Computed values

Task: estimate the PBEsol+DMFT result for LaTiGe (space group P4/nmm).
Answer: electronic heat capacity coefficient γ 12.870 mJ/(mol K²)

Task: estimate the PBEsol+DMFT result for NbC (space group P-6m2).
Answer: electronic heat capacity coefficient γ 4.250 mJ/(mol K²)
Experiment gives NbC (Fm-3m) a Sommerfeld coefficient of 3 mJ/(mol K²) (from the normal state's heat capacity, on a pressed powder).

Task: estimate the PBEsol+DMFT result for Co₄Ni₄Pt₅ (space group I4/m, no. 87).
Answer: electronic heat capacity coefficient γ 215.9 mJ/(mol K²)

Task: estimate the PBEsol+DMFT result for NbO2 (space group P-6m2).
Answer: electronic heat capacity coefficient γ 15.423 mJ/(mol K²)

Q: What does PBEsol+DMFT give for NbV2N (space group C2/m)?
A: The electronic heat capacity coefficient γ is 7.720 mJ/(mol K²).

Task: estimate the PBEsol+DMFT result for Mo₃O₈W (space group Immm, no. 71) (using the WTi₃O₈ cell parameters).
Answer: electronic heat capacity coefficient γ 28.55 mJ/(mol K²)

Task: estimate the PBEsol+DMFT result for Co8Ga (space group I4/mmm).
Answer: electronic heat capacity coefficient γ 148.95 mJ/(mol K²)

Task: estimate the PBEsol+DMFT result for MoNbO₅ (space group Amm2, no. 38) (at 2 GPa).
Answer: electronic heat capacity coefficient γ 16.751 mJ/(mol K²)

Task: estimate the PBEsol+DMFT result for InPd₂Pr (space group Fm3̄m, no. 225).
Answer: electronic heat capacity coefficient γ 5.052 mJ/(mol K²)

Q: What does PBEsol+DMFT give for Y3IrNi2Al3 (space group P-62m)?
A: The electronic heat capacity coefficient γ is 15.228 mJ/(mol K²).

Task: estimate the PBEsol+DMFT result for Ti3GaN (space group Pm-3m).
Answer: electronic heat capacity coefficient γ 12.580 mJ/(mol K²)

Task: estimate the PBEsol+DMFT result for Ru2CoPt4Al (space group P4/mmm) (on the lattice of Ru2CoPt4Cu).
Answer: electronic heat capacity coefficient γ 48.480 mJ/(mol K²)

Q: What does PBEsol+DMFT give for Mo₃S₇SeV (space group P3m1, no. 156) (using the TaMo₃S₇Se cell parameters)?
A: The electronic heat capacity coefficient γ is 13.12 mJ/(mol K²).

Q: What does PBEsol+DMFT give for B2 MoW?
A: The electronic heat capacity coefficient γ is 2.968 mJ/(mol K²).

Task: estimate the PBEsol+DMFT result for A15 AlV₃.
Answer: electronic heat capacity coefficient γ 32.164 mJ/(mol K²)

Q: What does PBEsol+DMFT give for AuNb₃ (space group Pm3̄n, no. 223)?
A: The electronic heat capacity coefficient γ is 20.760 mJ/(mol K²).
When AuNb3 (Pm-3n) is measured, the Sommerfeld coefficient is 22.84 mJ/(mol K²) (A15).